Computed values

| Crystal | Symmetry | System | Method | Remark | Result | observed |
|---|---|---|---|---|---|---|
| Ag₄InGa | Cmcm | - | r²SCAN | - | ε′(633 nm) -19; imaginary part of the dielectric function at 633 nm 26 | - |
| tungsten trioxide | Pm3̄m | Cd_W defect, 1 in 8 | GGA-PBEsol | - | substitution energy 12.0 eV | - |
| Ca2NiIn8 | P4/mmm | - | r²SCAN | - | minimum nickel–indium bond distance d_min 2.73 angstrom; In–In nearest-neighbor distance 2.91 angstrom; minimum calcium–indium bond distance d_min 3.24 angstrom | - |
| PdPb₂ | I4/mcm | - | r2SCAN+D3 | - | volume per atom 23 A^3/atom | volume = 22.95 Å³/atom (diffraction) |
| NiVO3 | P-1 | - | r2SCAN+U shifted to the HSE06 gap | - | principal refractive index at 589 nm (axis inclined 50° to c) 2.37; real part of the refractive index at 589 nm with the electric field 18° off the b axis 2.39; n(589 nm) at 25° from the a axis 2.63 | - |
| ZrSeS | P2₁/m | - | r2SCAN+rVV10 | - | hole effective mass along the c axis 0.31 m0; m*h,b 2.1 m0; hole effective mass along the a axis 2.4 m0 | - |
| zinc selenide | - | N_Se-V_Zn pair | HSE | N_Se–v_Zn can rearrange into a lower defect | charge-state transition level (2-/3-) referenced to the VBM 2.38 eV; charge-state transition level (2-/3-) under the CBM 0.03 eV | - |
| ZrRuTe | F-43m | - | r²SCAN | - | electronic part of the relative permittivity at the r²SCAN level 15.70 | - |
| IrCuGa₂ | Cmme | (221)-oriented surface | r²SCAN | - | work function φ 4.5 eV | - |
| Mg₃MoO₆ | R3 | - | r²SCAN | - | electronic part of the relative permittivity at the r²SCAN level 4.25 | - |
| BiGe₅Te₄ | I4/mmm | - | r2SCAN+rVV10 | - | Ge 4s contribution to N(EF) in states per eV per Ge atom 0.070; Ge 4p contribution to N(EF) in states per eV per Ge atom 0.11; Bi 6s contribution to N(EF) in states per eV per Bi atom 0.030; Bi 6p contribution to N(EF) in states per eV per Bi atom 0.53; Te 5s contribution to N(EF) in states per eV per Te atom 0.009; Te 5p contribution to N(EF) in states per eV per Te atom 0.19 | - |
| BaHf(AsO₄)₂ | C2/m | holes | HSE06 with spin–orbit coupling | - | peak τ-scaled power factor σS²/τ at 300 K 15 ×10¹⁰ W/(m K² s); peak τ-scaled power factor σS²/τ at 600 K 25 ×10¹⁰ W/(m K² s); peak τ-scaled power factor σS²/τ at 900 K 29 ×10¹⁰ W/(m K² s) | - |